r2SCAN meta-GGA run on Y2Mo2Ge2C (space group No. 12) finished: unscreened plasma energy of free electrons = 2.73 eV, least unscreened plasma energy over polarisations = 2.40 eV, lowest plasmon = 17.29 eV, sunlight absorbed by an opaque piece = 49 %, daylight through a 10 nm film = 23 %, width of hyperbolic range = 0.00 eV
r2SCAN meta-GGA run on tellurium dioxide (space group No. 2) finished: elastic constant (C45) = 1.1 GPa, elastic constant (C46) = 13.5 GPa, elastic constant (C56) = -0.8 GPa
r2SCAN meta-GGA run on bcc sodium, (111) in-plane biaxial strain of -0.75% (remark: doubtful: the k-mesh, or the interpolation on it, may be too coarse) finished: volume = 37.4 Å³/atom [experimental value: unstrained Na (Im-3m): volume 37.98 Å³/atom (78 K, diffraction)]
r2SCAN with spin–orbit coupling run on BaNbVO6 (space group No. 143), electrons as charge carriers (remark: The electrons are so heavy that they may hop rather than move in bands, which the calculation assumes) finished: Seebeck coefficient at 300 K (doping 1e+18 per cm³) = -785 μV/K, Seebeck coefficient at 300 K (doping 1e+19 per cm³) = -586 μV/K, Seebeck coefficient at 300 K (doping 1e+20 per cm³) = -389 μV/K, Seebeck coefficient at 300 K (doping 1e+21 per cm³) = -198 μV/K
r2SCAN+rVV10 and r2SCAN run on BaSeS (space group No. 63) finished: electron Frohlich coupling = 1.98, electron polaron binding = 45 meV, electron polaron mass = 0.85 m_e, hole Frohlich coupling = 2.33, hole polaron binding = 53 meV, hole polaron mass = 1.1 m_e
HSE06 hybrid DFT run on MgHg3S4 (space group P3m1), +4.5% shear strain between [1-100] and [0001] finished: lowest optical phonon at the zone centre (negative if imaginary) = 24.20 cm⁻¹
HSE06+D3 run on BiSeBr (space group P3m1), sheet, 2 layers finished: cleavage energy = 0.19 J/m2
r2SCAN meta-GGA run on magnesium tungsten oxide (space group No. 60) finished: static dielectric constant = 14.2 [experimental value: MgWO4 (P2/c): static permittivity 18 (298 K, eps11 component, 5-500 kHz)]
MS-B86bl run on ReNi7 (space group No. 187) finished: volume = 10.9 Å³/atom
r2SCAN+rVV10 run on BaSn2As2 (space group No. 166) finished: field gradient Vzz (As) = -7.79 ×10²¹ V/m², field gradient's asymmetry (As) = 0.00, quadrupole coupling size (As) = 58.6 MHz, highest NQR line (As) = 29.3 MHz
r2SCAN+rVV10 run on C20H16Cl6N4O4 (space group No. 2) finished: electron density of states mass = 4.5 m_e, effective density of conduction states at 300 K = 2.4e+20 per cm³, distance to the next conduction band = 0.75 eV, hole mass = 7.7 m_e, hole density of states mass = 7.1 m_e, effective density of valence states at 300 K = 4.7e+20 per cm³
r2SCAN meta-GGA run on CaMg2As2(10-11) surface (space group No. 164), Mg-terminated, with As beneath, from the bulk band edges finished: surface electron affinity = 2.21 eV
r2SCAN meta-GGA run on TiV2Mo6 (space group No. 12) finished: permittivity at 633 nm (ε1) = -2.3, permittivity at 633 nm (ε2) = 30
r2SCAN+rVV10 run on RbAu3SnSi2Te6(10-10) surface (space group No. 143) finished: surface energy = 0.25 J/m2
r2SCAN meta-GGA run on La2Pd6Si (space group No. 166) finished: unscreened plasma energy of free electrons = 3.84 eV, least unscreened plasma energy over polarisations = 3.27 eV, lowest plasmon = 10.65 eV, sunlight absorbed by an opaque piece = 47 %, daylight through a 10 nm film = 27 %, width of hyperbolic range = 0.00 eV
r2SCAN+rVV10 run on TiRu(110) (Pm-3m) covered by Sn(110) (I41/amd) finished: work of separation = 2.98 J/m², shortest distance across = 2.71 Å, contact potential = -0.0272 eV
r2SCAN+rVV10 run on Nb2Se9 (space group No. 2) finished: shear modulus = 12 GPa, Young's modulus = 30 GPa
HSE06 hybrid DFT run on rock-salt magnesium sulphide (space group No. 225), substitutional vanadium impurity at the magnesium site finished: transition level above valence band (+1/0) = 1.26 eV, transition level below conduction band (+1/0) = 2.54 eV
r2SCAN meta-GGA run on V6AlSb (space group No. 200) finished: states at the Fermi level per eV per atom of its element (V 3d) = 1.23, states at the Fermi level per eV per atom of its element (Al 3p) = 0.24, states at the Fermi level per eV per atom of its element (Sb 5s) = 0.015, states at the Fermi level per eV per atom of its element (Sb 5p) = 0.12
r2SCAN+U run on ZnFe4F12 (space group No. 12) finished: bulk over shear modulus = 1.75, longitudinal sound speed = 5.57 km/s, transverse sound speed = 3.17 km/s, mean sound speed = 3.52 km/s, Debye temperature = 444 K, minimum lattice thermal conductivity = 1.2 W/(m K)
r2SCAN+rVV10 run on yttrium bismuthide (space group No. 194) finished: permittivity at 633 nm (ε1) = 11, permittivity at 633 nm (ε2) = 11
r2SCAN+rVV10 run on Al2CrTe4 (space group No. 164) finished: density = 4.88 g/cm³, energy above competing phases = 40 meV/atom, cohesive energy = 3.49 eV/atom, states at Fermi level = 0.30 per eV per atom
r2SCAN meta-GGA run on Mg12ZnGa3 (space group No. 123) finished: formation energy = -0.06 eV/atom
r2SCAN meta-GGA run on Li6Si2O7 (space group P-421m) finished: highest polar longitudinal frequency = 1073 cm-1